SrTaAsO6 (P312), electrons as charge carriers; HSE06 + SOC; max. power factor/τ (T = 300 K): 3.9 ×10¹⁰ W/(m K² s); max. power factor/τ (T = 600 K): 11 ×10¹⁰ W/(m K² s); max. power factor/τ (T = 900 K): 19 ×10¹⁰ W/(m K² s)
Mn-Rh-Bi compound Mn2Rh3Bi (P-3m1); AM05; net magnetization: 1.53 μB/atom
Sn2AsTe (R-3m); r²SCAN+rVV10; density of states at the Fermi level: 0.54 per eV per atom
Sr3Pd3Sb (Cmcm); r2SCAN meta-GGA; density of states at the Fermi level: 0.62 per eV per atom
BaSnSi2O6 (Cmcm); r2SCAN meta-GGA; vibrational free energy at 50 K: 79 meV/atom; vibrational free energy at 100 K: 77 meV/atom; vibrational free energy at 200 K: 67 meV/atom; vibrational free energy at 298 K: 50 meV/atom; vibrational free energy at 600 K: -36 meV/atom; vibrational free energy at 1000 K: -203 meV/atom
Nb-V-W-Mo compound NbV2W3Mo6 (Cmmm); r2SCAN meta-GGA; mean Bader atomic volume of niobium: 15.5 Å3; mean Bader atomic volume of vanadium: 11.8 Å3; mean Bader atomic volume of tungsten: 16.3 Å3; mean Bader atomic volume of molybdenum: 16.3 Å3
Fe2BP3O12 (P63/m); DFT (PBE); cell parameter a: 8.157 angstrom; cell parameter along the c axis: 7.536 angstrom [expt.: a = 8.031, c = 7.409 Å (293 K, diffraction)]
Sc10Si3As3 (P-62m); r2SCAN meta-GGA; L*: 72; a* coordinate in CIELAB color space: 1; CIE b*: 1; C*: 1
C2H2Cl2N2PbS2 (P212121); r²SCAN+rVV10; effective hole mass parallel to b: 1.3 mₑ; mh* (∥ a): 4.6 mₑ; hole effective mass along the c axis: 21 mₑ
CsKHfO3 (Cmcm); r²SCAN shifted to the HSE06 gap; threshold energy for direct absorption of 1 per micrometer: 5.76 eV; calculated blueshift of the absorption onset from the bandgap: 0.66 eV; threshold energy for direct absorption of 10 per micrometer: 6.52 eV; direct optical absorption coefficient α at λ = 589 nm: 0.00 per μm; ideal solar cell efficiency η (thickness L = 0.5 μm, direct absorption): 0.0 %
lithium silver magnesium chloride LiAgMgCl4 (Imma); r2SCAN meta-GGA; lithium electric field gradient (Vzz): 0.067 ×10²¹ V/m²; η of the EFG at Li: 0.14; Li quadrupolar coupling magnitude: 0.065 MHz; highest NQR transition frequency for Li: 0.033 MHz; silver electric field gradient (Vzz): 2.58 ×10²¹ V/m²; η of the EFG at Ag: 0.61
Be2(AsO4)(OH)·2H2O (P21/c); r²SCAN+rVV10; per-atom electron population of the occupied H(1s) states: 0.4; occupied H 1s band center relative to the valence band maximum: -6.18 eV; per-atom electron population of the occupied As(4s) states: 0.5; occupied As 4s band center relative to the valence band maximum: -8.29 eV; per-atom electron population of the occupied As(4p) states: 1.2; occupied As 4p band center relative to the valence band maximum: -4.40 eV